Computed values

Formula, Symmetry, Case, Method, Remark, Result, expt.
LaCo₂Cu, Pmmn, -, r²SCAN, -, energy above hull 121 meV/atom; cohesive energy 4.29 eV/atom; states at Fermi level 0.48 per eV per atom; unenhanced Sommerfeld coefficient 4.56 mJ/(mol K²); density 7.31 g/cm³, -
FeB-type MnB, -, -, PBEsol+DMFT, -, electronic heat capacity coefficient γ 19.380 mJ/(mol K²), Sommerfeld coefficient 5.48 mJ/(mol K²)
NbCrC₂, P4/mmm, -, PBEsol+DMFT, -, electronic heat capacity coefficient γ 24.432 mJ/(mol K²), -
La₂RuIr₃As₄, P4̄m2, -, r²SCAN, -, energy above hull 1 meV/atom; cohesive energy 5.61 eV/atom; states at Fermi level 0.40 per eV per atom; unenhanced Sommerfeld coefficient 9.4 mJ/(mol K²); density 11.19 g/cm³; formation energy with spin-orbit coupling -0.905 eV/atom, -
AgZn₂Ga₈, C2/m, -, r²SCAN, -, energy above hull 109 meV/atom; cohesive energy 2.50 eV/atom; states at Fermi level 0.27 per eV per atom; unenhanced Sommerfeld coefficient 7.0 mJ/(mol K²); density 6.46 g/cm³, -
Mg₁₄HfSb, Amm2, -, r²SCAN, -, energy above hull 92 meV/atom; cohesive energy 2.06 eV/atom; states at Fermi level 0.46 per eV per atom; unenhanced Sommerfeld coefficient 17.6 mJ/(mol K²); density 2.99 g/cm³; formation energy with spin-orbit coupling -0.005 eV/atom, -
Hf5ZnSb3, P63/mcm, -, "a learned potential, harmonic, at constant volume, without any electrons' part, on a structure that the potential relaxed and DFT didn't", -, harmonic heat capacity at 298 K by a learned potential 216.0 J/(mol K), -
Mg₃CuGa₂, Ibam, -, r²SCAN, -, energy above hull 102 meV/atom; cohesive energy 2.54 eV/atom; states at Fermi level 0.28 per eV per atom; unenhanced Sommerfeld coefficient 3.96 mJ/(mol K²); density 4.20 g/cm³, -
V5Se2, I4/mmm, -, PBEsol+DMFT, -, electronic heat capacity coefficient γ 19.187 mJ/(mol K²), -
Mg₂RhIrSn₄, Amm2, -, r²SCAN, -, energy above hull 7 meV/atom; cohesive energy 4.00 eV/atom; states at Fermi level 0.30 per eV per atom; unenhanced Sommerfeld coefficient 5.60 mJ/(mol K²); density 8.34 g/cm³; formation energy with spin-orbit coupling -0.365 eV/atom, -
NaErS2, R-3m, -, r²SCAN, -, isochoric heat capacity (50 K) 24.4 J/(mol K); isochoric heat capacity (100 K) 58.8 J/(mol K); isochoric heat capacity (200 K) 85.6 J/(mol K); isochoric heat capacity (298 K) 92.8 J/(mol K); isochoric heat capacity (600 K) 98.0 J/(mol K); isochoric heat capacity (1000 K) 99.2 J/(mol K), -
MgWRh₂(110) slab, P4/mmm, 4.0 Å thick layer, PBEsol+DMFT, -, electronic heat capacity coefficient γ 7.372 mJ/(mol K²), -
RuB, P-6m2, -, r²SCAN, -, isochoric heat capacity (50 K) 2.4 J/(mol K); isochoric heat capacity (100 K) 11.8 J/(mol K); isochoric heat capacity (200 K) 27.8 J/(mol K); isochoric heat capacity (298 K) 36.8 J/(mol K); isochoric heat capacity (600 K) 45.8 J/(mol K); isochoric heat capacity (1000 K) 48.4 J/(mol K), -
CaScRh₄, F4̄3m, -, r²SCAN, -, energy above hull 40 meV/atom; cohesive energy 5.22 eV/atom; states at Fermi level 0.64 per eV per atom; unenhanced Sommerfeld coefficient 9.12 mJ/(mol K²); density 8.17 g/cm³, -
DyZnTl, P6₃/mmc, -, r²SCAN, 4f levels left out, energy above hull 57 meV/atom; states at Fermi level 0.46 per eV per atom; unenhanced Sommerfeld coefficient 3.27 mJ/(mol K²); density 10.56 g/cm³; formation energy with spin-orbit coupling -0.428 eV/atom, -
B2PAs, I-42d, -, r²SCAN, -, entropy at 298.15 K 49.88 J/(mol K), -
CaHgNi₄, F4̄3m, -, PBEsol+DMFT, -, electronic heat capacity coefficient γ 38.544 mJ/(mol K²), -
ErSb, Pm3̄m, -, r2SCAN+rVV10, 4f levels left out, energy above hull 439 meV/atom; states at Fermi level 0.46 per eV per atom; unenhanced Sommerfeld coefficient 2.16 mJ/(mol K²); density 9.18 g/cm³; formation energy with spin-orbit coupling -0.912 eV/atom, ErSb (Fm-3m): formation enthalpy -218 kJ/mol (direct-reaction calorimetry)
MoPt, Pmma, "biaxial ε∥ = -1.5%, (001) plane", PBEsol+DMFT, -, electronic heat capacity coefficient γ 3.676 mJ/(mol K²), -
Co₄CuNiAl₂, Cmmm, -, PBEsol+DMFT, -, electronic heat capacity coefficient γ 78.488 mJ/(mol K²), -
RuCo4Ni3, Pmm2, -, PBEsol+DMFT, -, electronic heat capacity coefficient γ 112.32 mJ/(mol K²), -
Pd₃Sn (Pd → Ni substitution at 5 of 15 Pd sites), -, -, r²SCAN, it fails the test of stability, volume change on forming from the elements -11.95 %; heat of formation -0.3737 eV/atom; energy above competing phases 0.0600 eV/atom, -
CoNi₂Cu₂, P3̄m1, -, PBEsol+DMFT, -, electronic heat capacity coefficient γ 50.25 mJ/(mol K²), -
Sc4PdCu2Al, R-3m, -, r²SCAN, -, energy above hull 15 meV/atom; cohesive energy 4.43 eV/atom; states at Fermi level 0.70 per eV per atom; unenhanced Sommerfeld coefficient 13.12 mJ/(mol K²); density 5.12 g/cm³, -